Compound & Symmetry & Case & Functional & Cell volume per atom [Å³/atom] & experiment \\
\hline
tetragonal AuRhTa2 & No. 123 & - & BEEF-vdW & 16.8 & - \\
orthorhombic Co2F2O3Se & No. 62 & - & r2SCAN+U & 12.2 & volume 12.16 Å³/atom (293 K, diffraction) \\
monoclinic LaMgNaO6Po & No. 11 & - & r2SCAN & 12.9 & - \\
Hf3S4Se2 & P3m1 & - & r2SCAN+D3(BJ) & 23.3 & - \\
tetragonal Ga3OsSc4 & No. 123 & - & r2SCAN & 18.1 & - \\
AgB2S4O16 & P-1 & - & r2SCAN & 13.0 & - \\
Fr4P2S6 & C2/m & - & r2SCAN+rVV10 & 37.5 & - \\
tetragonal Ge2NbTa2 & No. 127 & - & PET-OMAD-S (machine-learned potential) & 16.3 & - \\
lorenzenite (Na2O9Si2Ti2) & - & - & r2SCAN & 11.0 & volume 11.04 Å³/atom (diffraction) \\
monoclinic H2RbSi & No. 5 & - & PBEsol & 23.1 & - \\
orthorhombic Cu5S4Sc & No. 71 & - & r2SCAN & 15.8 & - \\
cubic NNbZr3 & No. 221 & - & r2SCAN & 18.2 & - \\
orthorhombic Bi2CsF7 & No. 65 & - & PET-MAD-S 1.6 (machine-learned potential) & 19.7 & - \\
monoclinic Hf2SeTe & No. 7 & - & HSE06 & 21.4 & - \\
Rb4CdCl6 & R-3c & - & r2SCAN+rVV10 & 30.9 & volume 31.61 Å³/atom (diffraction) \\
Mn0.5Sc0.5IrSi & No. 62 & random solid solution & r2SCAN & 15.2 & - \\